[measured] HfMo2 (MgCu2 type, Fd-3m, Z = 8): cell volume V = 432.4 Å³, or 18.02 Å³ per atom
[measured] PH10C3NO3 (P21, 72 atoms per cell, 150 K, diffraction): cell volume V = 614 Å³, or 8.53 Å³ per atom
[measured] KFeCuP2O8 (P21/c, 52 atoms per cell, 293 K, diffraction): cell volume V = 644.3 Å³, or 12.39 Å³ per atom
[measured] PbZrO3 (Pbam, 40 atoms per cell, powder, 10 K, neutron diffraction): cell volume V = 567.8 Å³, or 14.19 Å³ per atom
[measured] ScSiNi (Pnma, Z = 4, diffraction): cell volume V = 177.7 Å³, or 14.81 Å³ per atom
[measured] NaTi2(PO4)3 (rhombohedral, R-3c, hexagonal axes, Z = 6): cell volume V = 1360 Å³, or 12.59 Å³ per atom
[measured] CoSe2 (pyrite, Pa-3, 12 atoms per cell): cell volume V = 200.9 Å³, or 16.74 Å³ per atom
[measured] LuB4Ru4 (I41/acd, 72 atoms per cell, diffraction): cell volume V = 823.1 Å³, or 11.43 Å³ per atom
[measured] Cu5Zn8 (γ, cI52, I-43m, Z = 4): cell volume V = 695.5 Å³, or 13.38 Å³ per atom
[measured] TiO2 (rutile, P42/mnm, Z = 2, single crystal): cell volume V = 62.61 Å³, or 10.43 Å³ per atom
[measured] K2HgBr2N2O12 (Pnnm, Z = 2, diffraction): cell volume V = 581.4 Å³, or 15.30 Å³ per atom
[measured] SiO2 (P3221, Z = 3, diffraction): cell volume V = 113 Å³, or 12.56 Å³ per atom
[measured] B4C (alloy, R-3m, hexagonal axes, 45 atoms per cell): cell volume V = 327.8 Å³, or 7.28 Å³ per atom
[measured] AlPH7C2NO5 (P21/c, 68 atoms per cell, 293 K, diffraction): cell volume V = 582.1 Å³, or 8.56 Å³ per atom
[measured] Lu7Te (Cmcm, 32 atoms per cell, diffraction): cell volume V = 908.3 Å³, or 28.38 Å³ per atom
[measured] AgCl (rock salt, Fm-3m, Z = 4, 293 K): cell volume V = 170.5 Å³, or 21.31 Å³ per atom